r²SCAN run on AgAl with 1/10 of the Ag sublattice occupied by Cu and 4/10 of the Al sublattice by Zn finished: volume change on forming from the elements = -0.261 %, heat of formation = 0.00307 eV/atom, energy above competing phases = 0.051 eV/atom
r²SCAN run on Mo2Ru5SiB2 in #127 finished: energy above hull = 0.0 meV/atom, cohesive energy = 6.40 eV/atom, states at Fermi level = 0.50 per eV per atom, unenhanced Sommerfeld coefficient = 11.7 mJ/(mol K²), density = 10.23 g/cm³
r2SCAN+rVV10 run on AgIn3Sb2Te2 in #115 finished: vibrational entropy (50 K) = 78.4 J/(mol K), vibrational entropy (100 K) = 168.8 J/(mol K), vibrational entropy (200 K) = 290.4 J/(mol K), vibrational entropy (298 K) = 366.4 J/(mol K), vibrational entropy (600 K) = 504.0 J/(mol K), vibrational entropy (1000 K) = 605.6 J/(mol K)
r²SCAN run on SrAgAuSn2 in #119 finished: energy above hull = 21 meV/atom, cohesive energy = 3.39 eV/atom, states at Fermi level = 0.31 per eV per atom, unenhanced Sommerfeld coefficient = 3.65 mJ/(mol K²), density = 8.20 g/cm³, formation energy with spin-orbit coupling = -0.471 eV/atom
r²SCAN run on Hf3GaC2 in #194 finished: isochoric heat capacity (50 K) = 32.4 J/(mol K), isochoric heat capacity (100 K) = 70.8 J/(mol K), isochoric heat capacity (200 K) = 104.4 J/(mol K), isochoric heat capacity (298 K) = 122.4 J/(mol K), isochoric heat capacity (600 K) = 141.0 J/(mol K), isochoric heat capacity (1000 K) = 146.4 J/(mol K)
r²SCAN run on CeCuNpS4 in #11 finished: energy above hull = 58 meV/atom, cohesive energy = 5.14 eV/atom, states at Fermi level = 0.31 per eV per atom, unenhanced Sommerfeld coefficient = 5.11 mJ/(mol K²), density = 6.42 g/cm³, formation energy with spin-orbit coupling = -1.678 eV/atom
r2SCAN+rVV10 run on glassy Si12Sb19Te28Se41 (at.%) (remark: a learned potential made the glass) finished: vibrational entropy at 300 K = 5.24 k_B per atom, zero-point energy = 26.3 meV/atom
r²SCAN run on Ca3La2Au2 in #12 finished: energy above hull = 47 meV/atom, cohesive energy = 3.51 eV/atom, states at Fermi level = 0.78 per eV per atom, unenhanced Sommerfeld coefficient = 12.81 mJ/(mol K²), density = 5.83 g/cm³, formation energy with spin-orbit coupling = -0.531 eV/atom
a learned potential, harmonic, at constant volume, without any electrons' part, on a structure that the potential relaxed and DFT didn't run on Sc4AgAlSi4 in #83 finished: harmonic heat capacity at 298 K by a learned potential = 221 J/(mol K)
PET-OMAD-S (machine-learned potential) run on Ag2S in #19 finished: lowest optical phonon at the zone centre (negative if imaginary) = 40.81 cm⁻¹, mean linear thermal expansion coefficient at 300 K = 23.22 10⁻⁶/K, mean Grüneisen parameter at 300 K = 2.721, heat capacity at constant pressure at 300 K = 76.08 J/(mol K), entropy at 298.15 K = 128.67 J/(mol K); vs observed: Ag2S (P21/c): standard entropy 144 J/(mol K) (low-temperature form, transition at 448 K); Ag2S (acanthite, P21/c): linear thermal expansion coefficient 18.4 10⁻⁶/K (powder, 300 K, average over directions, one third of volume expansion, high-temperature XRD); Ag2S (α): heat capacity 18.8 cal/(mol K) (273 to 448 K)
GGA-PBEsol run on CaPtO3 in Cmcm finished: mean linear thermal expansion coefficient at 300 K = 7.514 10⁻⁶/K, mean Grüneisen parameter at 300 K = 1.336, heat capacity at constant pressure at 300 K = 95.60 J/(mol K), entropy at 298.15 K = 90.90 J/(mol K); vs observed: Grüneisen parameter 1.16 (291 K, expansion and compression by neutron powder diffraction)
r²SCAN run on Sr2Ge in Fm-3m finished: mean linear thermal expansion coefficient at 300 K = 14.75 10⁻⁶/K, mean Grüneisen parameter at 300 K = 1.230, heat capacity at constant pressure at 300 K = 74.40 J/(mol K), entropy at 298.15 K = 131.94 J/(mol K)
r2SCAN+rVV10 run on glassy Ta2O5–Bi2O3–TiO2–BaO (47.2 mol% Ta2O5, 15.4 mol% Bi2O3, 26 mol% TiO2, 11.4 mol% BaO) (remark: a learned potential made the glass) finished: vibrational entropy at 300 K = 2.62 k_B per atom, zero-point energy = 67.4 meV/atom
r²SCAN run on In3GeO6 in #36 finished: energy above hull = 131 meV/atom, cohesive energy = 4.48 eV/atom, states at Fermi level = 0.10 per eV per atom, unenhanced Sommerfeld coefficient = 2.3 mJ/(mol K²), density = 6.58 g/cm³
r²SCAN run on Sc2PtGe2 in #127 finished: energy above hull = 32 meV/atom, cohesive energy = 5.31 eV/atom, states at Fermi level = 0.40 per eV per atom, unenhanced Sommerfeld coefficient = 4.70 mJ/(mol K²), density = 8.09 g/cm³, formation energy with spin-orbit coupling = -1.008 eV/atom
r²SCAN run on Zr2Ru3In in #123 finished: energy above hull = 31 meV/atom, cohesive energy = 5.99 eV/atom, states at Fermi level = 0.39 per eV per atom, unenhanced Sommerfeld coefficient = 5.46 mJ/(mol K²), density = 9.77 g/cm³
r2SCAN, harmonic run on BaNb2O6 in #55 finished: ratio of the lowest phonon gap's upper edge to its lower (1 if there is no gap) by r2SCAN = 1, zero-point energy by r2SCAN = 63.8 meV per atom, vibrational entropy at 298 K by r2SCAN = 194.4 J/(mol K)
r²SCAN run on Fe2VGa in #123 finished: energy above hull = 78 meV/atom, cohesive energy = 4.31 eV/atom, states at Fermi level = 0.55 per eV per atom, unenhanced Sommerfeld coefficient = 5.20 mJ/(mol K²), density = 7.88 g/cm³
r²SCAN run on SrPdAuSn2 in I-4m2 finished: energy above hull = 62 meV/atom, cohesive energy = 3.80 eV/atom, states at Fermi level = 0.44 per eV per atom, unenhanced Sommerfeld coefficient = 5.20 mJ/(mol K²), density = 8.47 g/cm³, formation energy with spin-orbit coupling = -0.630 eV/atom
r²SCAN run on La2MgRuO6 in R-3 finished: vibrational entropy (50 K) = 17 J/(mol K), vibrational entropy (100 K) = 59 J/(mol K), vibrational entropy (200 K) = 146 J/(mol K), vibrational entropy (298 K) = 219 J/(mol K), vibrational entropy (600 K) = 373 J/(mol K), vibrational entropy (1000 K) = 496 J/(mol K)
r²SCAN run on FeCoPt2 in #139 finished: energy above hull = 0.0 meV/atom, cohesive energy = 5.48 eV/atom, states at Fermi level = 0.43 per eV per atom, unenhanced Sommerfeld coefficient = 4.08 mJ/(mol K²), density = 15.35 g/cm³, formation energy with spin-orbit coupling = -0.280 eV/atom
r²SCAN run on Sc2GeSe in #166 finished: heat capacity at constant pressure at 300 K = 95.6 J/(mol K), specific heat at 300 K = 0.396 J/(g K), electrons part of heat capacity = 0.4 J/(mol K)
r²SCAN run on Mg2Pd2Zn3 in #12 finished: energy above hull = 63 meV/atom, cohesive energy = 2.73 eV/atom, states at Fermi level = 0.25 per eV per atom, unenhanced Sommerfeld coefficient = 4.06 mJ/(mol K²), density = 7.15 g/cm³
r²SCAN run on SrMg3 in #225 finished: energy above hull = 77 meV/atom, cohesive energy = 1.75 eV/atom, states at Fermi level = 0.54 per eV per atom, unenhanced Sommerfeld coefficient = 5.12 mJ/(mol K²), density = 2.35 g/cm³
r²SCAN run on hR24-WB3 finished: lowest optical phonon at the zone centre (negative if imaginary) = 190.9 cm⁻¹, mean linear thermal expansion coefficient at 300 K = 3.813 10⁻⁶/K, mean Grüneisen parameter at 300 K = 1.300, heat capacity at constant pressure at 300 K = 58.24 J/(mol K), entropy at 298.15 K = 46.44 J/(mol K)
r²SCAN run on Cr2Ir3Zn in #123 finished: energy above hull = 18 meV/atom, cohesive energy = 5.22 eV/atom, states at Fermi level = 0.74 per eV per atom, unenhanced Sommerfeld coefficient = 10.38 mJ/(mol K²), density = 15.2 g/cm³, formation energy with spin-orbit coupling = -0.244 eV/atom
r²SCAN run on BaInIO6 in #149 finished: vibrational entropy (50 K) = 22.5 J/(mol K), vibrational entropy (100 K) = 62.1 J/(mol K), vibrational entropy (200 K) = 135.0 J/(mol K), vibrational entropy (298 K) = 196.2 J/(mol K), vibrational entropy (600 K) = 330.3 J/(mol K), vibrational entropy (1000 K) = 439.2 J/(mol K)
r²SCAN run on GaSb-I finished: mean linear thermal expansion coefficient at 300 K = 6.846 10⁻⁶/K, mean Grüneisen parameter at 300 K = 0.805, heat capacity at constant pressure at 300 K = 47.76 J/(mol K), entropy at 298.15 K = 75.56 J/(mol K); vs observed: linear thermal expansion coefficient 6.7 10⁻⁶/K (zincblende), Grüneisen parameter 0.75 (high-temperature value, thermal expansion), heat capacity 48.6 J/(mol K) (zincblende, single crystal, 298 K), standard entropy 76.1 J/(mol K) (298 K)
r²SCAN run on Y4NiSeS2 in #10 finished: energy above hull = 60 meV/atom, cohesive energy = 5.40 eV/atom, states at Fermi level = 0.53 per eV per atom, unenhanced Sommerfeld coefficient = 10.08 mJ/(mol K²), density = 5.21 g/cm³
PBEsol+DMFT run on RuN2 in Pnnm finished: electronic heat capacity coefficient γ = 3.996 mJ/(mol K²)
r²SCAN run on LaNi4Ge in #65 finished: energy above hull = 0.0 meV/atom, cohesive energy = 4.82 eV/atom, states at Fermi level = 0.71 per eV per atom, unenhanced Sommerfeld coefficient = 10.08 mJ/(mol K²), density = 8.50 g/cm³
r²SCAN run on Y2FeRu3 in #166 finished: energy above hull = 0.0 meV/atom, cohesive energy = 5.56 eV/atom, states at Fermi level = 0.74 per eV per atom, unenhanced Sommerfeld coefficient = 10.56 mJ/(mol K²), density = 8.53 g/cm³